Task: estimate the r²SCAN+rVV10 result for Sr₃InP₃ (strontium indium phosphide) (Pnma) (T/K = 600).
Answer: κ_L along a 0.76 W m⁻¹ K⁻¹, κ_L,b 1.6 W m⁻¹ K⁻¹ and κ_ph ∥ c 0.94 W m⁻¹ K⁻¹

Q: What does r2SCAN give for hexagonal lanthanum(III) phosphate (T/K = 300)?
A: The κ_L along a is 3.5 W m⁻¹ K⁻¹, the κ_L,b is 3.5 W m⁻¹ K⁻¹ and the κ_ph ∥ c is 6.0 W m⁻¹ K⁻¹.
Experimentally, LaPO4 (P21/c) has a thermal conductivity of 3.61 W/(m K) (polycrystal, 298 K, from thermal diffusivity).

Q: What does r2SCAN give for SrAlO(BO₃) (Pccn) (T/K = 600)?
A: The lattice heat conductivity is 1.3 W m⁻¹ K⁻¹, the isotopically pure κ_ph is 1.3 W m⁻¹ K⁻¹, the κ_L at 100 nm grain size is 1.3 W m⁻¹ K⁻¹, the phononic thermal diffusivity is 0.48 mm²/s, the isochoric heat capacity per unit volume is 2.70 MJ/(m³ K) and the anharmonic phonon linewidth as a percentage of phonon frequency (weighted by heat capacity) is 6.2.

Q: What does r²SCAN+rVV10 give for CrVS₄ (chromium vanadium sulfide) (P6̄m2) (T/K = 600)?
A: The lattice heat conductivity is 22 W m⁻¹ K⁻¹, the isotopically pure κ_ph is 22 W m⁻¹ K⁻¹, the κ_L at 100 nm grain size is 14 W m⁻¹ K⁻¹, the phononic thermal diffusivity is 9.5 mm²/s, the isochoric heat capacity per unit volume is 2.29 MJ/(m³ K) and the anharmonic phonon linewidth as a percentage of phonon frequency (weighted by heat capacity) is 0.96.

Q: What does r2SCAN give for weberite-type Nd₃NbO₇ (Pnma) (T/K = 600)?
A: The κ_L along a is 1.9 W m⁻¹ K⁻¹, the κ_L,b is 1.7 W m⁻¹ K⁻¹ and the κ_ph ∥ c is 1.4 W m⁻¹ K⁻¹.

Task: estimate the r2SCAN result for TbMoB₄ (terbium molybdenum boride) (Pbam) (T/K = 300).
Answer: κ_L along a 31 W m⁻¹ K⁻¹, κ_L,b 30 W m⁻¹ K⁻¹ and κ_ph ∥ c 40 W m⁻¹ K⁻¹

Q: What does r2SCAN give for Al6C3N2 (R-3m) (at 600 K)?
A: The κ_L along a is 19 W m⁻¹ K⁻¹, the κ_L,b is 19 W m⁻¹ K⁻¹ and the κ_ph ∥ c is 12 W m⁻¹ K⁻¹.

Q: What does r²SCAN+U give for CaSc₂VO₆ (calcium scandium vanadium oxide) (P1) (T/K = 300)?
A: The lattice heat conductivity is 5.8 W m⁻¹ K⁻¹, the isotopically pure κ_ph is 5.8 W m⁻¹ K⁻¹, the κ_L at 100 nm grain size is 3.9 W m⁻¹ K⁻¹, the phononic thermal diffusivity is 2.1 mm²/s, the isochoric heat capacity per unit volume is 2.72 MJ/(m³ K) and the anharmonic phonon linewidth as a percentage of phonon frequency (weighted by heat capacity) is 3.0.

Q: What does r2SCAN give for CaIn2O4 (Cmcm) (at 300 K)?
A: The lattice heat conductivity is 7.1 W m⁻¹ K⁻¹, the isotopically pure κ_ph is 7.2 W m⁻¹ K⁻¹, the κ_L at 100 nm grain size is 5.0 W m⁻¹ K⁻¹, the phononic thermal diffusivity is 2.7 mm²/s, the isochoric heat capacity per unit volume is 2.68 MJ/(m³ K) and the anharmonic phonon linewidth as a percentage of phonon frequency (weighted by heat capacity) is 2.4.

Task: estimate the r²SCAN+U result for NiPt(BO₃)₂ (R3̄) (T/K = 600).
Answer: κ_L along a 16 W m⁻¹ K⁻¹, κ_L,b 16 W m⁻¹ K⁻¹ and κ_ph ∥ c 9.0 W m⁻¹ K⁻¹

Q: What does r²SCAN+rVV10 give for MgBeSn₂As₄ (magnesium beryllium tin arsenide) (I4̄) (T/K = 300)?
A: The κ_L along a is 16 W m⁻¹ K⁻¹, the κ_L,b is 16 W m⁻¹ K⁻¹ and the κ_ph ∥ c is 15 W m⁻¹ K⁻¹.

Q: What does r²SCAN+U give for CsNiF₃ (caesium nickel fluoride) (R3̄m) (T/K = 300)?
A: The lattice heat conductivity is 2.1 W m⁻¹ K⁻¹, the isotopically pure κ_ph is 2.1 W m⁻¹ K⁻¹, the κ_L at 100 nm grain size is 1.7 W m⁻¹ K⁻¹, the phononic thermal diffusivity is 0.93 mm²/s, the isochoric heat capacity per unit volume is 2.28 MJ/(m³ K) and the anharmonic phonon linewidth as a percentage of phonon frequency (weighted by heat capacity) is 2.9.

Task: estimate the r2SCAN result for LiNdP₄N₈ (Pnma) (T/K = 300).
Answer: lattice heat conductivity 9.3 W m⁻¹ K⁻¹, isotopically pure κ_ph 9.6 W m⁻¹ K⁻¹, κ_L at 100 nm grain size 4.9 W m⁻¹ K⁻¹, phononic thermal diffusivity 4.4 mm²/s, isochoric heat capacity per unit volume 2.10 MJ/(m³ K) and anharmonic phonon linewidth as a percentage of phonon frequency (weighted by heat capacity) 0.78

Q: What does r2SCAN give for Tb₄N₂Se₃ (C2/m) (T/K = 600)?
A: The κ_L along a is 1.9 W m⁻¹ K⁻¹, the κ_L,b is 3.3 W m⁻¹ K⁻¹ and the κ_ph ∥ c is 2.1 W m⁻¹ K⁻¹.

Task: estimate the r²SCAN+rVV10 result for Ba₂S₃ (barium sulfide) (I4₁md) (T/K = 300).
Answer: lattice heat conductivity 0.85 W m⁻¹ K⁻¹, isotopically pure κ_ph 0.85 W m⁻¹ K⁻¹, κ_L at 100 nm grain size 0.70 W m⁻¹ K⁻¹, phononic thermal diffusivity 0.62 mm²/s, isochoric heat capacity per unit volume 1.37 MJ/(m³ K) and anharmonic phonon linewidth as a percentage of phonon frequency (weighted by heat capacity) 5.0

Task: estimate the r2SCAN result for hexagonal zirconium(II) oxide (T/K = 600) (remark: metallic, and in good metals electrons carry most of the heat; the lattice part leaves out scattering by electrons, so may be too high).
Answer: lattice heat conductivity 17 W m⁻¹ K⁻¹, isotopically pure κ_ph 18 W m⁻¹ K⁻¹, κ_L at 100 nm grain size 12 W m⁻¹ K⁻¹, phononic thermal diffusivity 5.6 mm²/s, isochoric heat capacity per unit volume 3.03 MJ/(m³ K) and anharmonic phonon linewidth as a percentage of phonon frequency (weighted by heat capacity) 0.94